According to DFT-r2SCAN, Ta2AlC MAX phase (P63/mmc) has an axial thermal expansivity (1/a)(da/dT) at 300 K of 6.1 ppm/°C, an α_b (300 K) of 6.1 ppm/°C and an α_c(300 K) of 6.0 ppm/°C. Experimentally, Ta2AlC (P63/mmc) has a linear thermal expansion coefficient of 9.2 10⁻⁶/K (powder, in the basal plane, 298 to 1073 K, high-temperature X-ray diffraction) and a linear thermal expansion coefficient of 6.4 10⁻⁶/K (along c, high-temperature diffraction).